Simulation summary

CrRhO2(OH)2 [Pmc21]
functional: r²SCAN+U+rVV10
calculated Eg^dir: 1.29 eV

NbCo3 [P63/mmc], (0001) surface, 8.3 Å film
functional: rSCAN
workfunction: 5.1 eV

LuOBiS2 [P4/nmm], 2D slab, 1-layer-thick film
functional: r²SCAN+D3(BJ)
cleavage energy Ecl: 0.6 J/m^2

Ru2NbTi [P4/mmm], (110) slab, 6.5 Å thick film
functional: PBE
calculated band gap Eg: 0.0 eV

CrLiTe2 [P-3m1]
functional: r2SCAN
calculated Eg^dir: 0.91 eV

Al2RaO4 [I-4]
functional: HSE06
volume: 17 Å^3/atom

Ce(HPO3)2 [P-3m1]
functional: r²SCAN+rVV10
volume: 13 Å^3/atom
measured: volume = 14.28 Å³/atom (293 K, diffraction)

MoWN [Imma], (110) slab, 6.0 Å thick film
functional: PBE
N(E) within ~0.2 eV of EF: 0.931 states/eV per atom